Computed values

With r2SCAN+U, we obtain for rhombohedral CoF6Hf in R-3 a bulk/shear modulus ratio of 0.54, a longitudinal sound velocity of 2.91 km/s, a S-wave velocity VS of 2.12 km/s, an average elastic wave velocity vm of 2.29 km/s, a Debye temp. of 278 K and a κ_min of 0.66 W/mK.

Calculations on hexagonal Al2Cu3Zr in P6/mmm with r²SCAN yield a Cu NQCC (absolute value) of 16.4 MHz, a highest NQR transition frequency for Cu of 8.20 MHz, a principal component of the electric field gradient at the aluminum site of -1.61 ×10²¹ V/m², an Al quadrupolar asymmetry parameter ηQ of 0.00, an Al NQCC (absolute value) of 5.71 MHz and a highest NQR transition frequency for Al of 1.71 MHz.

Calculations on orthorhombic tantalum disilicide in Cmcm with r²SCAN yield a volume of 15 Å³ per atom. Measurements on TaSi2 (P6422) find a volume of 14.47 Å³/atom (diffraction).

Calculations on GaF in P4/nmm (no spin) with HSE yield a calculated Eg^dir of 2.92 eV and a calculated density of 4.21 g/cc.

With r2SCAN+rVV10, we obtain for tetragonal Ca3Co8Ge8K2 in I4/mmm a calculated density of 5.22 g/cc, an E_hull (compound itself excluded from the hull) of 53 meV per atom, an E_coh of 4.15 eV per atom and a total density of states (TDOS) at EF of 0.32 per eV per atom.

With r²SCAN, we obtain for Zr6NiAu2 in P-62m a Zr 4d PDOS at EF (states/eV/Zr atom) of 1.47, a Ni 3d PDOS at EF (states/eV/Ni atom) of 0.46 and an Au 5d PDOS at EF (states/eV/Au atom) of 0.18.

With rev-vdW-DF2, we obtain for a sheet of SiTe in R-3m (2 layers) an energy of cleavage of 0.4 J/m2.

Calculations on orthorhombic Al2CoNi5 in Amm2 with r²SCAN (remark: the magnetic order is undecided) yield a maximum on-site magnetic moment of 1.58 μ_B, a magnetization of 0.00 T, an abs((N_↑ − N_↓)/(N_↑ + N_↓)) at EF of 0.00 % and a min(E_non-FM) − EFM of -4 meV per magnetic atom.

Calculations on tetragonal CuPd5Zn2 in I4/mmm (on the lattice of Pd5Au2Cu) with r²SCAN yield a phonon-limited in-plane resistivity ρab at 300 K of 14.77 micro-ohm cm, a phonon-limited resistivity along the c axis at 300 K of 17.02 micro-ohm cm, a λ of 0.386 and a conduction-electron mean free path at 300 K of 7.372 nm.

Calculations on monoclinic Ag2Ga7Zn2 in C2/c with r²SCAN yield an Ag 4d PDOS at EF (states/eV/Ag atom) of 0.055, a Zn 3d PDOS at EF (states/eV/Zn atom) of 0.012, a Ga 4s PDOS at EF (states/eV/Ga atom) of 0.064 and a Ga 4p PDOS at EF (states/eV/Ga atom) of 0.32.

Calculations on a (110) slab of monoclinic C3O2Ti6 in C2/m (4.3 Å film) with GGA-PBEsol yield a DOS near EF (about ±0.2 eV) of 0.766 states/eV per atom.

Calculations on orthorhombic MgNiY in Pmma with r²SCAN yield an average Bader volume per Y atom of 17.9 Å3, an average Bader volume per Mg atom of 11.1 Å3 and an average Bader volume per Ni atom of 32.2 Å3.

Calculations on Au2SnBi in Pmmn with r²SCAN (remark: doubtful) yield a DOS near EF (about ±0.4 eV) of 0.360 states/eV per atom.

With PBEsol+DMFT, we obtain for IrCoNi2Si2 in P4mm (on the lattice of IrPdNi2Si2) a largest screened d-shell local moment in the paramagnetic phase of 0.706 μ_B, a largest instantaneous d-shell magnetic moment of 1.490 μ_B and a mass enhancement m*/m of 1.764.

Calculations on La2OS2 in Pnma with r²SCAN yield a La-projected mean phonon frequency of 121 cm⁻¹, an O-projected mean phonon frequency of 350 cm⁻¹ and a S-projected mean phonon frequency of 205 cm⁻¹.

With PBEsol+SOC, we obtain for GdSnAl3 in I4mm (on the lattice of GdGaAl3) a calculated E_gap of 0.0 eV.

Calculations on holes in Cs2SnSe3 in C2/m with r2SCAN with spin–orbit coupling yield a Seebeck coefficient S at T = 600 K and doping concentration 1e+18 cm⁻³ of 747 μV/K, a Seebeck coefficient S at T = 600 K and doping concentration 1e+19 cm⁻³ of 549 μV/K, a Seebeck coefficient S at T = 600 K and doping concentration 1e+20 cm⁻³ of 351 μV/K and a Seebeck coefficient S at T = 600 K and doping concentration 1e+21 cm⁻³ of 154 μV/K.

Calculations on orthorhombic Gd2O6Te in P2_12_12_1 with r²SCAN yield a heat of formation of -2.7 eV per atom.

Calculations on monoclinic Ge3Si5Sn2 in Cm (+0.75% uniaxial strain along [001]) with mBJ yield a calculated minimum direct band gap of 0.815 eV.

Calculations on β-divanadium nitride with r²SCAN yield an ωp of 3.50 eV, an rms Fermi velocity ⟨v_F²⟩^(1/2) of 3.03 ×10⁵ m/s, an interconnect figure of merit ρλ of 12.7 ×10⁻¹⁶ Ω m², an ωp,min of 3.25 eV, a largest principal plasma frequency of 3.95 eV and a ρλ along the most favorable axis of 9.98 ×10⁻¹⁶ Ω m².

Calculations on the (100) surface of BaGaAlTe4 in P4/nbm (8.4 Å film) with r²SCAN yield a surface energy of 0.2 J/m2.

With r²SCAN, we obtain for cubic FeNbRhZn in F-43m a DOS(EF) of 0.54 per eV per atom.

With DFT-LDA, we obtain for orthorhombic CuPd2Sn in Pmma a calculated E_gap of 0.0 eV.

With DD-RSH-CAM with spin-orbit coupling, we obtain for triclinic MoO22Sn2Sr2V4W in P1 a calculated E_gap of 5.5 eV.